formula & space group & case & functional & remark & result & experiment \\
\hline
AcNF & C2/m, monoclinic & - & DFT (r2SCAN) & - & effective mass of holes in the a direction 0.68 m0; m*$_{h}$,b 0.87 m0; hole effective mass perpendicular to the ab plane 40 m0 & - \\
a-Mg$_{0.8}$P$_{0.2}$O$_{1.3}$/InAs insulator-semiconductor interface & - & - & r2SCAN with hybrid band edges & a learned potential made the glass; this method failed its lab check & electron tunneling barrier 3.631 eV; hole tunneling barrier 3.005 eV & - \\
Ba4Mg4AsP3O2 & Amm2 & -4.5% biaxial strain in the (010) plane, other dimensions held & DFT (r2SCAN) & - & calculated energy band gap 0.27 eV & - \\
CrCsP$_{2}$Se$_{2}$S$_{5}$ & C2, monoclinic & - & r2SCAN+rVV10 & - & valence-band hole effective mass at an angle of 4° to the reciprocal axis a* 4.3 m0; hole effective mass at 4 degrees from the crystallographic c direction 5.5 m0; m*$_{h}$,b 21 m0 & - \\
IrSrF$_{6}$ & R$\bar{3}$, rhombohedral & Ir-193 Mossbauer data & DFT (r2SCAN) & - & Ir isomer shift relative to Ir metal -1.72 mm/s & - \\
HoSmBr$_{3}$ & C2/m, monoclinic & - & r2SCAN+rVV10 & - & mean atomic volume 29.9 A^3/atom & - \\
tantalum diarsenide & C2/m, monoclinic & conduction-band electrons & HSE06 with spin–orbit coupling & - & thermopower at 600 K for a doping level of 1e+18 cm⁻³ -28 μV/K; thermopower at 600 K for a doping level of 1e+19 cm⁻³ -35 μV/K; thermopower at 600 K for a doping level of 1e+20 cm⁻³ -83 μV/K; thermopower at 600 K for a doping level of 1e+21 cm⁻³ -49 μV/K & - \\
C6H6CoNO3P & P-1 & - & r2SCAN+rVV10 & - & second-order elastic constant C$_{24}$ -3.1 GPa; second-order elastic constant C$_{25}$ 2.2 GPa; second-order elastic constant C$_{26}$ -16.4 GPa; second-order elastic constant C$_{34}$ -2.2 GPa; second-order elastic constant C$_{35}$ 1.1 GPa; second-order elastic constant C$_{36}$ 0.0 GPa & - \\
Sc$_{4}$SbS$_{3}$ & P6$_{3}$/mmc, hexagonal & - & DFT (r2SCAN) & - & imaginary part of the dielectric constant due to interband transitions at 0.5 eV 70; imaginary part of the dielectric constant due to interband transitions at 0.75 eV 49; imaginary part of the dielectric constant due to interband transitions at 1 eV 32; imaginary part of the dielectric constant due to interband transitions at 1.25 eV 19; imaginary part of the dielectric constant due to interband transitions at 1.5 eV 9.7; imaginary part of the dielectric constant due to interband transitions at 2 eV 6.0 & - \\
Al$_{2}$Zn$_{2}$Sm & I4/mmm, tetragonal & - & DFT (r2SCAN) & - & reflectance trough wavelength 400 nm; dip reflectivity R$_{dip}$ 55 % & - \\
AlPd$_{2}$Y & P6$_{3}$/mmc, hexagonal & under an applied pressure of 9 GPa & DFT (PBEsol) & - & mean atomic volume 17.1 A^3/atom & - \\
CaIrO3-type sodium zinc fluoride & - & temp. 300 K & DFT (r2SCAN) & - & median group velocity of heat-carrying phonons along the direction of highest thermal conductivity 2.2 km/s; median phonon lifetime (heat-carrying modes, κ$_{max}$ direction) 1.6 ps & - \\
GaLiK$_{2}$F$_{6}$ & Fm$\bar{3}$m, cubic & Ga self-interstitial ($\mathrm{Ga_{i}}$) & r2SCAN with HSE06 band edges & - & number of unpaired electrons in the +3 charge state 0.00; number of unpaired electrons in the +1 charge state 0.00; number of unpaired electrons in the 0 charge state 1; number of unpaired electrons in the -1 charge state 0.00 & - \\
AuAlTe2 & P42/m & - & r2SCAN+rVV10 & - & DOS effective mass m$_{d}$* of the conduction band 1.0 m0; effective density of states in the conduction band at 300 K 2.6e+19 per cm³; energy separation to the next conduction band 0.41 eV; m$_{h}$* 0.64 m0; density of states effective mass of holes 1.2 m0; effective density of states for holes at T = 300 K 3.3e+19 per cm³ & - \\
CaSc3Ru2 & P4/mmm & - & DFT (r2SCAN) & - & real dielectric function ε$_{1}$(633 nm) -1.4; Im(ε) at 633 nm 15 & - \\
Al$_{3}$PdSr$_{2}$ & R$\bar{3}$m, rhombohedral & - & DFT (r2SCAN) & - & G 38.3 GPa; E-modulus 94.9 GPa; Poisson's ratio 0.24; density ρ 4.50 g/cm^3; hydrostatic bulk modulus 60.6 GPa; universal anisotropy index A^U 0.01 & - \\
ZnRu$_{3}$ & P$\bar{6}$m2, hexagonal & - & DFT (r2SCAN) & - & D(E) averaged from about 0.2 eV below to about 0.2 eV above E$_{F}$ 0.558 states/eV per atom; mean Fermi speed 5.241 10⁵ m/s & - \\
ThCr2Si2-type Co$_{2}$BaAs$_{2}$ & - & double counting: fixed, kelvin: 600 & r2SCAN+DMFT at 600 K with a fixed double counting, paramagnetic & - & DMFT bandgap E$_{g}$ in the PM phase 0.0 eV; DMFT quasiparticle mass enhancement m*/m$_{b}$ 1.47 & Co2BaAs2 (I4/mmm): band gap 0 eV (a metal, no gap) \\
V$_{2}$Rh$_{3}$O$_{10}$ & P4$_{2}$/mnm, tetragonal & - & DFT (r2SCAN) & - & enthalpy of formation -1.64 eV atom⁻¹ & - \\
Bi$_{2}$Sr$_{4}$N & I4/mmm, tetragonal & - & r2SCAN+rVV10 & - & C$_{abs}$/V of a small sphere in water (400–700 nm) 2.9 μm²/μm³; C$_{abs}$/V of a small sphere in water (700–1350 nm) 14 μm²/μm³ & - \\
C$_{14}$H$_{16}$N$_{2}$O$_{3}$ & P$\bar{1}$, triclinic & - & r2SCAN+rVV10 & - & effective mass of holes at 3° to the a-axis 2.0 m0; hole mass 20° off the (010) normal 8.3 m0 & - \\
InZr$_{2}$N & P6$_{3}$/mmc, hexagonal & W dopant on a Zr site ($\mathrm{W_{Zr}}$), sublattice concentration 1/16 & PET-OMAD-S (machine-learned potential) & - & substitution energy 2.82 eV & - \\
ScBa$_{5}$S$_{6}$ & C2/m, monoclinic & - & r2SCAN+rVV10 & - & mean atomic volume 29.2 A^3/atom & - \\
NpSr$_{2}$N$_{3}$ & Cmc2$_{1}$, orthorhombic & - & DFT (r2SCAN) & - & mean atomic volume 17.5 A^3/atom & - \\
Ca$_{4}$Sb$_{2}$S & I4/mmm, tetragonal & - & DFT (LDA) & - & calculated minimum direct energy gap 0.696 eV & - \\
GaAgGeSe$_{4}$ & I$\bar{4}$, tetragonal & +2.4% strain along [100], no Poisson relaxation & DFT (r2SCAN) & - & calculated energy band gap 1.50 eV & unstrained GaAgGeSe4 (tetragonal): band gap 2.27 eV \\
ScAgBa$_{2}$O$_{4}$ & P4/mmm, tetragonal & - & hybrid DFT (HSE06) & - & calculated energy band gap 3.17 eV & - \\
PtPdMg$_{4}$Si$_{2}$ & P$\bar{6}$m2, hexagonal & - & DFT (r2SCAN) & - & resistivity × MFP, worst axis 50.9 ×10⁻¹⁶ Ω m² & - \\
α-hafnium & - & - & DFT (r2SCAN) & - & wavenumber shift per unit pressure of the highest-lying mode 3.5 cm-1/GPa; Grüneisen parameter of the highest-frequency mode 4.20; smallest Gruneisen parameter of phonon modes at 50 cm-1 and above 0.1; bulk modulus (K) 111 GPa & bulk modulus 109 GPa (300 K) \\
Co$_{2}$Fe$_{3}$VP$_{6}$O$_{24}$ & P1, triclinic & - & r2SCAN+U shifted to the HSE06 gap & - & calculated optical absorption onset relative to E$_{g}$ 0.17 eV; optical absorption edge at 10 μm⁻¹ (direct transitions only) 2.60 eV; direct contribution to the absorption coefficient at 589 nm 0.00 per μm; limiting efficiency of a 0.5-micrometre-thick solar cell based on the direct absorption spectrum 15.8 % & - \\
AlY$_{2}$Si$_{2}$ & Immm, orthorhombic & $\mathrm{Si_{i}}$ migration, path: the easiest & r2SCAN on a learned potential's paths & - & migration barrier 1.26 eV & - \\
In$_{2}$Sc$_{2}$N & R$\bar{3}$m, rhombohedral & - & DFT (r2SCAN) & - & superconducting gap parameter Δ 0.12 meV; superconducting gap spread 98 %; London penetration length 47 nm; SC coherence length (ξ) 670 nm; γ (with electron-phonon mass enhancement) 9.8 mJ/(K² mol of formula units); Fermi-level density of states g(E$_{F}$) summed over spin 0.57 per eV per atom & - \\